First-principles data

| Crystal | Space group | System | Functional | Result | experiment |
|---|---|---|---|---|---|
| B3 AlSb | - | - | DFT-r2SCAN | unit-cell parameter a 6.184 Å; D<sub>calc</sub> 4.178 g/cc; avg. NN distance r<sub>NN</sub> 2.678 Å; minimum distance from Al to its nearest neighbors 2.678 Å; distance from aluminum to the furthest atom in its first coordination sphere 2.678 Å | a = 6.14 Å (300 K), density = 4.26 g/cm³ (cubic, 298 K) |
| marcasite-type OsP2 | Pnnm | - | MS2 | unit-cell parameter a 5.088 Å; lattice constant b 5.896 Å; c lattice constant 2.914 Å | a = 5.084, b = 5.874, c = 2.904 Å (single crystal, 120 K, single-crystal X-ray diffraction, on the paper's own axes) |
| B2 IrAl | Pm-3m, #221 | Sc incorporated on the Ir sublattice (Sc<sub>Ir</sub>), with 6.25% scandium | DFT-r2SCAN | unit-cell parameter a 3.013 Å; doped-site bond distance d<sub>avg</sub>, averaged over the 8 nearest neighbours 2.710 Å; volume change per atom 1.993 % | - |
| stannite Cu<sub>2</sub>CdGeSe<sub>4</sub> | I-42m, #121 | B incorporated on the Ge sublattice (B<sub>Ge</sub>), 1-in-8 replacement | DFT-r2SCAN | unit-cell parameter a 5.746 Å; c lattice constant 11.01 Å; doped-site bond distance d<sub>avg</sub>, averaged over the 4 nearest neighbours 2.103 Å; volume change per atom -1.643 % | - |